First-principles data

## LaFe2As2 in I4/mmm
r2SCAN results
magnetic moment per atom: 0.00 μB per atom

## NbAsS in Immm, #71
the learned potential PET-MAD, at its own relaxed structure and not DFT's results
mean atomic volume of the MLFF-optimized structure: 17.64 Å3/atom
MLFF-predicted E_form after MLFF relaxation: -0.866 eV atom⁻¹
ML-potential decomposition energy (negative if stable, all structures relaxed with the same potential): 68 meV per atom

## Hg3O(SO4) in C2, #5
r2SCAN results
mean atomic volume: 17.4 Å3/atom

## KMg2In4 in Cmmm, #65
PBE results
mean atomic volume: 28.5 Å3/atom

## Li2TlAlS4 in I-4, #82
a calculation of effective masses (r2SCAN on HSE06's structure, without spin-orbit coupling) results
smallest principal effective mass of holes: 1.26 m0
m_h* along the heaviest direction: 1.64 m0
splitting between the top two valence bands at the VBM: 0.00 eV
minimum vertical separation between the two lowest conduction bands near the CBM (r2SCAN): 1.77 eV
closest approach in energy of the top valence band to the next lower band around the VBM: 0.00 eV
energy of the lowest opposite-spin conduction state above the conduction band minimum: 0.00 eV

## RuO2 in P42/mnm, at 6 GPa
r2SCAN results
phonon resistivity ρ_ph perpendicular to c at T = 300 K: 29.14 micro-ohm cm
phonon contribution to the c-axis resistivity at 300 K: 35.04 micro-ohm cm
total EPC strength λ: 0.624
electron mean free path at 300 K: 5.716 nm
expt.: RuO2 (P42/mnm) at ambient pressure: resistivity = 36.1 μΩ cm (single crystal, 300 K), resistivity = 36 μΩ cm (along c, 295 K, AC four-probe)

## ScAlN2 in R3m, #160, uniaxially strained by -0.8% along [1-100]
PET-MAD-S 1.6 (machine-learned potential) results
mean atomic volume: 12.4 Å3/atom

## USbTe in P4/nmm, #129
PBE results
mean atomic volume: 28.4 Å3/atom
expt.: volume = 28.15 Å³/atom (diffraction)

## Re2Al in I4/mmm, #139
r2SCAN results
inverse absorption coefficient α⁻¹ at 30.4 nm from time-dependent density functional theory: 51.3 nm
inverse absorption coefficient α⁻¹ at 58.4 nm from time-dependent density functional theory: 6.3 nm
reflectance at a wavelength of 30.4 nm from time-dependent density functional theory: 0.28 %
reflectance at a wavelength of 58.4 nm from time-dependent density functional theory: 31.1 %

## orthorhombic silver tantalate
r2SCAN results
density: 9.23 g/cm^3
energy above the lowest-energy combination of other phases: 0 meV per atom
cohesive energy of the solid: 6.10 eV atom⁻¹
expt.: AgTaO3 (perovskite type): density = 9.244 g/cm³ (X-ray cell volume)

## MgCdS2 in P3m1, +1.5% uniaxial strain along [0001]
PBEsol results
lowest optical phonon frequency at Γ (imaginary shown as negative): 60.10 cm⁻¹
mean κ_lat (T = 300 K): 12.49 W/m·K
κ_L perpendicular to c at 300 K: 13.65 W/m·K
κ_L,c(300 K): 10.17 W/m·K
lattice thermal conductivity (κ_xx + κ_yy + κ_zz)/3 at 300 K with one isotope per element: 12.91 W/m·K

## Cs3K2ThP3 in C2/m
r2SCAN+rVV10 results
magnetic moment per atom: 0.00 μB per atom

## AuPbSn in F-43m
PBEsol results
density: 11.05 g/cm^3
density of states at the Fermi energy: 0.63 per eV per atom

## TaMoSe4 in Cm, #8, atomically thin sheet, thickness 1 layer
PBE+D3(BJ) results
cleavage energy: 0.61 J/m²

## rock-salt ZrN in Fm-3m, +2.4% biaxial strain in the (001) plane
LDA+SOC results
DOS within ~0.2 eV of E_F: 0.338 states/eV per atom
mean Fermi velocity ⟨v_F⟩: 9.959 10⁵ m/s

## cubic K3Bi in Fm-3m
PBEsol results
lowest optical phonon frequency at Γ (imaginary shown as negative): 55.31 cm⁻¹

## K3Cu3P2 in Cmcm, #63
r2SCAN results
ε_inf: 6.40

## BaMn2BiSb in Cmcm, #63
r2SCAN results
E_form: -0.65 eV atom⁻¹

## TiGe2O6 in C2
LAK results
remark: doubtful
directionally averaged hole effective mass (harmonic mean): 4.591 m0

## scheelite-type lanthanum arsenate
r2SCAN results
conduction-band density of states effective mass: 1.13 m0
minimum directional electron effective mass: 1.09 m0
electron effective mass in the heaviest direction: 1.25 m0
energy separation to the next conduction band at the CBM: 0.67 eV
density of states effective mass of holes m_dh: 11.77 m0
smallest principal effective mass of holes: 6.16 m0

## TaMo2CuAl7 in Cm, #8
PET-OMAD-S (machine-learned potential) results
Voigt–Reuss–Hill shear modulus: 86.72 GPa
Young's modulus E in the Hill approximation: 216.3 GPa

## Bi2Te3 in R-3m, sheet, 3 layers
PBE+D3 results
cleavage energy: 0.38 J/m²

## Li4WO5 in P-1
HSE06 results
theoretical E_gap: 5.09 eV
expt.: optical gap = 4.12 eV (powder, absorption onset in UV-Vis diffuse reflectance)

## B2AsSb in R3m, #160, uniaxially strained by +0.75% along [0001]
MACE-MPA-0 (machine-learned potential) results
mean atomic volume: 16.2 Å3/atom

## Ba3La9AsSe15 in R3, #146
r2SCAN+rVV10 results
mean atomic volume: 27.9 Å3/atom

## ruthenium (Ru), (10-10) facet, 4.7-Å-thick slab
PBE+rVV10L results
DOS within ~0.2 eV of E_F: 1.452 states/eV per atom

## 3R-molybdenum disulfide in R3m, #160, atomically thin sheet, N = 4 layers
vdW-DF2 results
cleavage energy: 0.33 J/m²

## Mg3Cu2Sn3 in Imm2, #44
r2SCAN, from the optical spectrum results
Drude plasma frequency: 5.73 eV

## KNaCa2Cl6 in R3, #146
r2SCAN, an upper bound results
stabilisation energy of the polar phase relative to the non-polar reference: 19.5 meV per atom
polarisation switching energy barrier E_b: 19.5 meV per atom

## TaVWC2 in R3m, #160
r2SCAN results
compression modulus: 298 GPa

## zirconia (ZrO2) in Pca21, #29
HSE06 results
theoretical E_gap: 5.55 eV
expt.: ZrO2 (P21/c): band gap = 5.5 eV

## Ca2FeGaO6 in P21/c, #14
PBE results
magnetic moment per atom: 0.00 μB per atom